Calculated properties

formula, symmetry, system, lab value, functional, result
rhombohedral LaAlO3, R-3c, -0.5% biaxial strain in the (0001) plane, unstrained LaAlO3 (R-3c): volume = 10.85 Å³/atom (diffraction), PET-OMat-S (machine-learned potential), average volume per atom 11 Å³ per atom
Mg3Ga, P63/mmc, -, -, r²SCAN, magnetization M 0.0 μ_B/atom